Calculated properties

## C6H12N2O2S (P-1)
r2SCAN+rVV10 results
m_e* at 16° from [11−1]: 1.4 m₀
effective mass of electrons at an angle of 19° to the crystallographic c axis: 1.7 m₀
electron effective mass m* along a direction tilted 19° from the reciprocal axis a*: 3.4 m₀

## Na2Sb4O7 (C2/c), Sn substituting for Sb (SnSb), site 8f at 0.14 0.25 0.68
hybrid DFT (HSE06) results
(0/+1) charge transition level above the VBM: 1.15 eV
(0/+1) charge transition level below the CBM: 2.89 eV
(-1/0) charge transition level above the VBM: 1.44 eV
(-1/0) charge transition level below the CBM: 2.60 eV

## Ni2FeHf3 (Cmmm)
DFT (r2SCAN) results
magnitude of m_s(Fe) with SOC: 1.55 μ_B
net spin moment μ_S from a spin-orbit calculation: 1.47 μB per formula unit

## MnFe4N5 (I-4), double counting: following, bands: r2scan, kelvin: 600
r2SCAN+DMFT at 600 K results
magnetic-ion contribution to the states at the poorer edge of the DMFT gap (0 if there is no gap or a wide band sets it): 0.00 %

## Al4(P2S6)3 (C2)
r2SCAN+rVV10 results
effective mass of electrons: 0.74 m₀

## NaFeAs (sodium iron arsenide) (P4/nmm)
DFT (r2SCAN) results
modulus of rigidity: 31.1 GPa
Young modulus: 76.5 GPa
Poisson's ratio (μ): 0.23
ρ_calc: 4.51 g/cm3
modulus of hydrostatic compression: 46.8 GPa
A_U: 0.29
lab value: bulk modulus = 52.3 GPa (powder, synchrotron X-ray diffraction below 2.1 GPa)

## Al3Ir2Mg2 (C2/m)
DFT (r2SCAN) results
reflectivity (450 nm): 46 %
reflectivity (550 nm): 47 %
reflectivity (633 nm): 49 %
reflectivity (650 nm): 51 %

## Sc3AsP2(10-10) surface (P-3m1), top layer Sc (out of ScP), then P (out of ScP) and ScAs
DFT (r2SCAN) results
work function Φ: 2.70 eV

## Al5Ni2PtCo2 (P4/mmm)
MACE-MPA-0 (machine-learned potential) results
E − E(P4mm order, 9% unlike pairs): -2.423 meV atom⁻¹

## Mn2HfSi2 (I4/mmm)
DFT-PBEsol results
a-axis resistivity at 300 K: 20 μΩ-cm
c-axis resistivity at 300 K: 10 μΩ-cm

## NbV5Mo6 (Immm)
DFT (r2SCAN) results
ΔE_f: -0.11 eV atom⁻¹

## Zn9CuPd2 (P-1)
DFT (r2SCAN) results
theoretical band-gap energy: 0.00 eV

## Al2MnI2Br6 (C2/m)
r2SCAN+U+rVV10 results
centre of gravity of the occupied Br 4p states with respect to the top of the valence band: -2.35 eV

## ZrSc2YO (P4/mmm)
DFT (r2SCAN) results
density of states at the Fermi level: 0.80 per eV per atom

## PtGeS (Pca21), neutral S vacancy defect (VS), S-rich
r2SCAN+rVV10 results
formation energy: 3.55 eV

## RuInCsH6 (P312)
DFT (LDA) results
total (electronic + ionic) dielectric constant: 13.3

## Sn2RhCoLa (P4/nmm)
DFT (r2SCAN) results
worst-axis resistivity scaling figure of merit ρ_0 × λ: 71.7 ×10⁻¹⁶ Ω m²

## RuTaO5 (Pbam)
hybrid DFT (HSE06) results
theoretical minimum direct energy gap: 1.55 eV

## Ga7Ag5Ca (Imm2)
DFT (r2SCAN) results
reflectivity (450 nm): 69 %
reflectivity (550 nm): 72 %
reflectivity (633 nm): 73 %
reflectivity (650 nm): 73 %

## CrFeB2 (Pmc21), (021) surface
DFT-PBEsol results
surface formation energy: 3.32 J/m^2

## Mo5Nb3 (C2)
DFT (r2SCAN) results
density of states within about 0.2 eV of the Fermi energy: 0.502 states/eV per atom

## FeZnI4 (I-4)
r2SCAN+U+rVV10 results
total magnetic moment per atom: 0.00 μB per atom

## perovskite GaYO3
r2SCAN0 results
theoretical maximum gap around the Fermi energy: 7.344 eV
theoretical electronic gap between occupied and empty levels: 7.344 eV

## Hf4CN (I41md), (100) surface, 11.3 Å film
DFT-PBEsol results
surface formation energy: 2.46 J/m^2

## Pt2Y5As (I4/mcm)
DFT (r2SCAN) results
CIE 1976 lightness: 73
CIELAB a*: 3
CIELAB b*: 11
C*_ab: 12

## PbSi3 on amorphous HfO2
r2SCAN with HSE06 band edges results
remark: a learned potential made the glass; doubtful
Schottky barrier Φ_p: 3.896 eV

## CrMoSi4 (P4/mmm)
DFT (r2SCAN) results
C11: 399 GPa
C12: 118 GPa
C13: 96.0 GPa
C33: 533 GPa
C44: 218 GPa
C66: 197 GPa

## A-type sesquioxide-structured La2O3(0001)–CuPd(110) interface
r2SCAN+rVV10 results
remark: this method failed a lab check: a work of adhesion's change between two substrates
work of separation: 1.24 J/m^2
work of adhesion (capped at twice the metal surface energy): 1.24 J/m^2
angle of contact: 111 °

## Gd2Ti0.5Ru1.5O7 (Fd-3m), configurationally random alloy
hybrid DFT (HSE06) results
theoretical band-gap energy: 1.67 eV

## Ga4MnO8 (C2/m), at 300 K
r2SCAN+U results
a-axis lattice thermal conductivity: 10 W/(m·K)
lattice contribution to the b-axis thermal conductivity: 27 W/(m·K)
lattice part of the thermal conductivity along c: 15 W/(m·K)

## PtRbH2 (Cmcm)
DFT-PBEsol results
theoretical band-gap energy: 0.00 eV

## ordered BaGa2Sn0.5Ge1.5 (P-4m2)
DFT (r2SCAN) results
main component V_zz of the EFG tensor at Ba: 0.11 ×10²¹ V/m²
EFG asymmetry (Ba): 0.96
magnitude of the Ba quadrupole coupling constant: 0.629 MHz
frequency of the uppermost Ba NQR line: 0.360 MHz
main component V_zz of the EFG tensor at Sn: -17.3 ×10²¹ V/m²
EFG asymmetry (Sn): 0.00